Simulation summary

compound	symmetry	functional	remark	result	measured
IrSiS	P21	r²SCAN	-	hydrostatic pressure coefficient of the energy gap 6.6 meV/GPa; computed hydrostatic deformation potential of the gap (dE_g/dlnV) -1.16 eV; computed dE_g^dir/d ln V -1.71 eV; bulk modulus −V(∂P/∂V) 177 GPa	-
Ca6As3P	P21/c	r²SCAN+rVV10	-	hydrostatic pressure coefficient of the energy gap 39.7 meV/GPa; computed hydrostatic deformation potential of the gap (dE_g/dlnV) -1.63 eV; computed dE_g^dir/d ln V -1.63 eV; bulk modulus −V(∂P/∂V) 41.1 GPa	-
MnSeO4·H2O	C2/c	r²SCAN+U	-	hydrostatic pressure coefficient of the energy gap -26.2 meV/GPa; computed hydrostatic deformation potential of the gap (dE_g/dlnV) 0.98 eV; computed dE_g^dir/d ln V 0.52 eV; logarithmic derivative of the magnetic moment with respect to volume 0.02; bulk modulus −V(∂P/∂V) 37.5 GPa	-
Cu2CdGeSe4	Pmn21	r²SCAN	-	hydrostatic pressure coefficient of the energy gap 52.5 meV/GPa; computed hydrostatic deformation potential of the gap (dE_g/dlnV) -3.32 eV; computed dE_g^dir/d ln V -3.32 eV; bulk modulus −V(∂P/∂V) 63.1 GPa	-
Sr2YAsO6	Fm-3m	r²SCAN	-	hydrostatic pressure coefficient of the energy gap 63.2 meV/GPa; computed hydrostatic deformation potential of the gap (dE_g/dlnV) -10.1 eV; bulk modulus −V(∂P/∂V) 159 GPa	-
C8H7KO2S	P21/c	r²SCAN+rVV10	-	hydrostatic pressure coefficient of the energy gap -26.2 meV/GPa; computed hydrostatic deformation potential of the gap (dE_g/dlnV) 0.38 eV; computed dE_g^dir/d ln V 0.33 eV; bulk modulus −V(∂P/∂V) 14.7 GPa	-
C13H18N2O	P21	r²SCAN+rVV10	-	hydrostatic pressure coefficient of the energy gap -105 meV/GPa; computed hydrostatic deformation potential of the gap (dE_g/dlnV) 1.15 eV; computed dE_g^dir/d ln V 1.15 eV; bulk modulus −V(∂P/∂V) 10.9 GPa	-
triclinic C6H6CdN4O4	P-1	r²SCAN+rVV10	-	hydrostatic pressure coefficient of the energy gap -71.5 meV/GPa; computed hydrostatic deformation potential of the gap (dE_g/dlnV) 1.15 eV; computed dE_g^dir/d ln V 1.15 eV; bulk modulus −V(∂P/∂V) 16.1 GPa	-
KPdPS4	P42/mnm	r²SCAN+rVV10	-	hydrostatic pressure coefficient of the energy gap -40.7 meV/GPa; computed hydrostatic deformation potential of the gap (dE_g/dlnV) 0.74 eV; computed dE_g^dir/d ln V 1.03 eV; bulk modulus −V(∂P/∂V) 18.1 GPa	-
orthorhombic W2Ba4Na2O11	Amm2	r²SCAN	-	hydrostatic pressure coefficient of the energy gap -5.1 meV/GPa; computed hydrostatic deformation potential of the gap (dE_g/dlnV) 0.38 eV; computed dE_g^dir/d ln V -0.70 eV; bulk modulus −V(∂P/∂V) 74.6 GPa	-
triclinic AgCu2MgO10Se2	P1	r²SCAN	-	hydrostatic pressure coefficient of the energy gap -16.1 meV/GPa; computed hydrostatic deformation potential of the gap (dE_g/dlnV) 0.69 eV; computed dE_g^dir/d ln V 0.46 eV; logarithmic derivative of the magnetic moment with respect to volume 0.17; bulk modulus −V(∂P/∂V) 43.1 GPa	-
elpasolite CeKCs2F6	-	r²SCAN+U	-	hydrostatic pressure coefficient of the energy gap 50.5 meV/GPa; computed hydrostatic deformation potential of the gap (dE_g/dlnV) -1.59 eV; computed dE_g^dir/d ln V -1.60 eV; logarithmic derivative of the magnetic moment with respect to volume -0.01; bulk modulus −V(∂P/∂V) 31.6 GPa	-
monoclinic ZrHf2Ca3N6	C2/m	r²SCAN	-	hydrostatic pressure coefficient of the energy gap -9.7 meV/GPa; computed hydrostatic deformation potential of the gap (dE_g/dlnV) 1.74 eV; computed dE_g^dir/d ln V 2.23 eV; bulk modulus −V(∂P/∂V) 179 GPa	-
monoclinic PdSiSe3	C2/m	r²SCAN+rVV10	-	hydrostatic pressure coefficient of the energy gap -130 meV/GPa; computed hydrostatic deformation potential of the gap (dE_g/dlnV) 2.79 eV; computed dE_g^dir/d ln V 3.07 eV; bulk modulus −V(∂P/∂V) 21.4 GPa	-
triclinic AgP2F12	P-1	r²SCAN+rVV10	-	hydrostatic pressure coefficient of the energy gap -36.0 meV/GPa; computed hydrostatic deformation potential of the gap (dE_g/dlnV) 0.82 eV; computed dE_g^dir/d ln V 0.95 eV; logarithmic derivative of the magnetic moment with respect to volume 0.03; bulk modulus −V(∂P/∂V) 22.6 GPa	-
triclinic C28H32N2Si2	P-1	r²SCAN+rVV10	-	hydrostatic pressure coefficient of the energy gap -120 meV/GPa; computed hydrostatic deformation potential of the gap (dE_g/dlnV) 1.14 eV; computed dE_g^dir/d ln V 0.92 eV; bulk modulus −V(∂P/∂V) 9.5 GPa	-
hexagonal molybdenum ditelluride	P-6m2	r²SCAN+rVV10	-	hydrostatic pressure coefficient of the energy gap -104 meV/GPa; computed hydrostatic deformation potential of the gap (dE_g/dlnV) 3.04 eV; computed dE_g^dir/d ln V -0.68 eV; bulk modulus −V(∂P/∂V) 29.1 GPa	MoTe2 (P63/mmc): bulk modulus = 39.41 GPa (powder, synchrotron X-ray diffraction in a diamond anvil cell)
vacancy-ordered double perovskite Rb2PdCl6	Fm-3m	r²SCAN+rVV10	-	hydrostatic pressure coefficient of the energy gap -91.9 meV/GPa; computed hydrostatic deformation potential of the gap (dE_g/dlnV) 1.82 eV; computed dE_g^dir/d ln V 1.76 eV; bulk modulus −V(∂P/∂V) 19.8 GPa	-
trigonal BaSnS2O8	P-3	r²SCAN	-	hydrostatic pressure coefficient of the energy gap 27.2 meV/GPa; computed hydrostatic deformation potential of the gap (dE_g/dlnV) -0.66 eV; computed dE_g^dir/d ln V -0.04 eV; bulk modulus −V(∂P/∂V) 24.4 GPa	-
triclinic C12H20N6O2	P-1	r²SCAN+rVV10	-	hydrostatic pressure coefficient of the energy gap -92.9 meV/GPa; computed hydrostatic deformation potential of the gap (dE_g/dlnV) 1.16 eV; computed dE_g^dir/d ln V 0.57 eV; bulk modulus −V(∂P/∂V) 12.4 GPa	-
AgCu3F7	P-1	r²SCAN	-	hydrostatic pressure coefficient of the energy gap -26.6 meV/GPa; computed hydrostatic deformation potential of the gap (dE_g/dlnV) 0.93 eV; computed dE_g^dir/d ln V 1.09 eV; logarithmic derivative of the magnetic moment with respect to volume 0.06; bulk modulus −V(∂P/∂V) 34.8 GPa	-
trigonal AlSc2F9	P-3m1	r²SCAN	-	hydrostatic pressure coefficient of the energy gap 58.2 meV/GPa; computed hydrostatic deformation potential of the gap (dE_g/dlnV) -6.32 eV; computed dE_g^dir/d ln V -6.48 eV; bulk modulus −V(∂P/∂V) 109 GPa	-
rhombohedral nickel orthotellurate	R3	r²SCAN+U	-	hydrostatic pressure coefficient of the energy gap 21.0 meV/GPa; computed hydrostatic deformation potential of the gap (dE_g/dlnV) -3.81 eV; computed dE_g^dir/d ln V -4.01 eV; logarithmic derivative of the magnetic moment with respect to volume 0.05; bulk modulus −V(∂P/∂V) 182 GPa	-
Ba(OH)2·3H2O	Pnma	r²SCAN+rVV10	-	hydrostatic pressure coefficient of the energy gap 127 meV/GPa; computed hydrostatic deformation potential of the gap (dE_g/dlnV) -4.80 eV; computed dE_g^dir/d ln V -4.80 eV; bulk modulus −V(∂P/∂V) 37.8 GPa	-
monoclinic YRbGeS4	P2_1/m	r²SCAN+rVV10	-	hydrostatic pressure coefficient of the energy gap -21.1 meV/GPa; computed hydrostatic deformation potential of the gap (dE_g/dlnV) 0.58 eV; computed dE_g^dir/d ln V -0.84 eV; bulk modulus −V(∂P/∂V) 27.3 GPa	-
triclinic C15H8ClNO2	P-1	r²SCAN+rVV10	-	hydrostatic pressure coefficient of the energy gap -37.9 meV/GPa; computed hydrostatic deformation potential of the gap (dE_g/dlnV) 0.48 eV; computed dE_g^dir/d ln V 0.42 eV; bulk modulus −V(∂P/∂V) 12.5 GPa	-
monoclinic InNiSr3O6	C2/c	r²SCAN+U	-	hydrostatic pressure coefficient of the energy gap 0.6 meV/GPa; computed hydrostatic deformation potential of the gap (dE_g/dlnV) -0.07 eV; computed dE_g^dir/d ln V -0.09 eV; logarithmic derivative of the magnetic moment with respect to volume 0.89; bulk modulus −V(∂P/∂V) 118 GPa	-
C14H16N8O4Pt	P-1	r²SCAN+rVV10	-	hydrostatic pressure coefficient of the energy gap -32.1 meV/GPa; computed hydrostatic deformation potential of the gap (dE_g/dlnV) 0.41 eV; computed dE_g^dir/d ln V 0.41 eV; bulk modulus −V(∂P/∂V) 12.9 GPa	-
NbMoO4	Cmmm	r²SCAN+U	-	hydrostatic pressure coefficient of the energy gap -17.4 meV/GPa; computed hydrostatic deformation potential of the gap (dE_g/dlnV) 3.80 eV; computed dE_g^dir/d ln V 3.47 eV; logarithmic derivative of the magnetic moment with respect to volume 0.32; bulk modulus −V(∂P/∂V) 218 GPa	-
monoclinic SnMg3SrN4	Cm	r²SCAN	-	hydrostatic pressure coefficient of the energy gap 31.6 meV/GPa; computed hydrostatic deformation potential of the gap (dE_g/dlnV) -3.35 eV; computed dE_g^dir/d ln V -3.45 eV; bulk modulus −V(∂P/∂V) 106 GPa	-
triclinic C14H11ErN2O11	P-1	r²SCAN+rVV10	4f levels left out	hydrostatic pressure coefficient of the energy gap -46.2 meV/GPa; computed hydrostatic deformation potential of the gap (dE_g/dlnV) 1.10 eV; computed dE_g^dir/d ln V 0.60 eV; bulk modulus −V(∂P/∂V) 23.7 GPa	-
orthorhombic NaAuBr4·2H2O	Pnma	r²SCAN+rVV10	-	hydrostatic pressure coefficient of the energy gap -90.7 meV/GPa; computed hydrostatic deformation potential of the gap (dE_g/dlnV) 1.56 eV; computed dE_g^dir/d ln V 1.61 eV; bulk modulus −V(∂P/∂V) 17.2 GPa	-